{"formula": "tetragonal Ga2AgSc", "sg": "P4/mmm", "xc": "r²SCAN", "ε_1 at 633 nm": -5.5, "imaginary relative permittivity (2nk) at 633 nm": 20}
{"formula": "tetragonal SnHg2Se4", "sg": "I-42m", "xc": "r²SCAN+rVV10", "electron mass m* in the basal (ab) plane [m0]": 0.086, "m_e* along c [m0]": 0.18}
{"formula": "LiMn2GeO6", "sg": "P1", "xc": "r²SCAN+U", "average volume per atom [Å^3/atom]": 10}
{"formula": "cubic Rb2SeI6", "sg": "Fm-3m", "xc": "GGA-PBEsol", "remark": "without LO-TO splitting", "highest Γ-point phonon frequency [cm^-1]": 187}
{"formula": "triclinic Ga2ZnS2TeSe", "sg": "P1", "case": "+1.6% axial strain along [001] at fixed cross-section", "xc": "SCAN+rVV10", "median optical transition energy [eV]": 5.350}
{"formula": "monoclinic CdCeCl6", "sg": "C2/m", "xc": "r²SCAN+rVV10", "E_above_hull [meV/atom]": 54, "atomization energy per atom [eV per atom]": 3.61, "ρ [g cm⁻³]": 3.50}
{"formula": "Sr2ZrRh4Sb3", "sg": "P-4m2", "xc": "r²SCAN", "electric field gradient (EFG) V_zz at strontium nuclei [×10²¹ V/m²]": 1.76, "EFG asymmetry parameter η at the Sr site": 0.57, "Sr quadrupolar coupling constant C_Q (absolute value) [MHz]": 13.0, "highest-frequency Sr NQR line [MHz]": 2.11, "electric field gradient (EFG) V_zz at zirconium nuclei [×10²¹ V/m²]": 6.99, "EFG asymmetry parameter η at the Zr site": 0.00}
{"formula": "Sn in place of Si at the interface of WSi2(110) on Si(001)", "case": "1.12×10¹⁴ per cm²", "xc": "HSE", "remark": "an idealized interface; the same calculation in r2SCAN failed its lab check", "site energy w.r.t. the main interface site (substitutional, bulk-like Si) [eV]": 0.49, "substitutional impurity energy in the third atomic plane of silicon, referenced to the principal interface site [eV]": 0.25, "site energy when replacing a host atom in the second silicon atomic layer, with the main interface site taken as zero [eV]": 0.17, "energy of the substitutional solute in the first atomic layer on the Si side, relative to the primary interface site [eV]": 0.00, "energy change on moving the impurity from the main interface site to the Si site in the bulk of WSi2 [eV]": 2.20}
{"formula": "monoclinic Al3AgSr3", "sg": "C2/m", "xc": "r²SCAN", "bare conduction-electron plasma energy E_p [eV]": 2.65, "minimum unscreened ħω_p over polarizations [eV]": 1.85, "energy of the lowest-lying plasmon [eV]": 10.58, "localised surface plasmon Q factor (−ε_1/ε_2) for 633 nm light": 0.29, "solar absorptance of an opaque sample [%]": 43, "fraction of daylight transmitted by a 10-nm-thick film [%]": 36}
{"formula": "orthorhombic ReDy2C2", "sg": "Pnma", "xc": "r²SCAN", "imaginary part of the dielectric constant due to interband transitions at 0.5 eV": 26, "imaginary part of the dielectric constant due to interband transitions at 0.75 eV": 21, "imaginary part of the dielectric constant due to interband transitions at 1 eV": 17, "imaginary part of the dielectric constant due to interband transitions at 1.25 eV": 15, "imaginary part of the dielectric constant due to interband transitions at 1.5 eV": 19, "imaginary part of the dielectric constant due to interband transitions at 2 eV": 14}
{"formula": "rhombohedral TiBaO3", "sg": "R3m", "case": "XPS Ba 3d5/2 signal", "xc": "HSE", "core-level-to-VBM binding energy difference [eV]": 772.41}
{"formula": "Hf2PdPt", "sg": "Pmn21", "xc": "r²SCAN", "DOS(E_F) (with SOC) [per eV per atom]": 0.57}
{"formula": "Ti4NbCo5", "sg": "P4/mmm", "xc": "r²SCAN", "imaginary part of the dielectric constant due to interband transitions at 0.5 eV": 44, "imaginary part of the dielectric constant due to interband transitions at 0.75 eV": 29, "imaginary part of the dielectric constant due to interband transitions at 1 eV": 17, "imaginary part of the dielectric constant due to interband transitions at 1.25 eV": 14, "imaginary part of the dielectric constant due to interband transitions at 1.5 eV": 17, "imaginary part of the dielectric constant due to interband transitions at 2 eV": 20}
{"formula": "orthorhombic ZnGeAs2", "sg": "Aem2", "xc": "r²SCAN", "average volume per atom [Å^3/atom]": 23, "measured": "ZnGeAs2 (I-42d): volume = 22.40 Å³/atom (diffraction)"}
{"formula": "tetragonal PtCo3Fe2", "sg": "P4mm", "xc": "BLYP", "average DOS within approximately ±0.2 eV of the Fermi level [states/eV per atom]": 1.120, "spin polarisation of the electronic states near the Fermi level [%]": -73.85, "highest spin moment of any atom [μ_B]": 2.733}
{"formula": "tetragonal Rh4Ni2Hf2B", "sg": "I4/mmm", "xc": "r²SCAN", "small-sphere absorption in water over the 400–700 nm range [μm²/μm³]": 9.1, "small-sphere absorption in water over the 700–1350 nm range [μm²/μm³]": 2.9}
{"formula": "Na3ScF7", "sg": "Cm", "xc": "HSE", "magnitude of the largest F magnetic moment within atomic spheres [μ_B]": 0.26}
{"formula": "orthorhombic Cu5Sb", "sg": "Cmmm", "xc": "r²SCAN", "DOS(E_F) (with SOC) [per eV per atom]": 0.29}
{"formula": "tetragonal Cr2LaSi2C", "sg": "P4/mmm", "xc": "r²SCAN", "C11 [GPa]": 284, "C12 [GPa]": 124, "C13 [GPa]": 63.1, "C33 [GPa]": 233, "C44 [GPa]": 110, "C66 [GPa]": 111}
{"formula": "rhombohedral Os3NiSc2", "sg": "R-3m", "xc": "r²SCAN", "magnetic moment [μ_B/atom]": 0.0}
{"formula": "rhombohedral Na3IrN6O12", "sg": "R-3m", "xc": "r²SCAN", "electron mass m* in the basal (ab) plane [m0]": 6.0, "m_e* along c [m0]": 9.4}
{"formula": "monoclinic C2H5O6P", "sg": "P21/c", "xc": "r²SCAN+rVV10", "d_NN(H–O) [Å]": 1.01, "d_NN(C–H) [Å]": 1.09, "d_NN(C–O) [Å]": 1.23, "d_NN(P–O) [Å]": 1.50}
{"formula": "rhombohedral Rb3SbF6", "sg": "R3", "case": "sulfur replacing fluorine (site 1 of 2), substitution level 1/24", "xc": "GGA-PBEsol", "unit-cell parameter a [Å]": 6.795, "lattice constant c [Å]": 16.07, "average distance from the impurity site to its closest neighbour [Å]": 2.416, "volume change per atom [%]": 2.211}
{"formula": "rhombohedral CdSiCl6", "sg": "R-3", "xc": "GGA-PBEsol", "lowest ω_opt(Γ) (< 0 if imaginary) [cm^-1]": 68.35, "mean clamped-ion dielectric constant": 4.112, "zero-frequency electronic refractive index (directional average)": 2.028, "refractive index difference n_e − n_o": 0.061}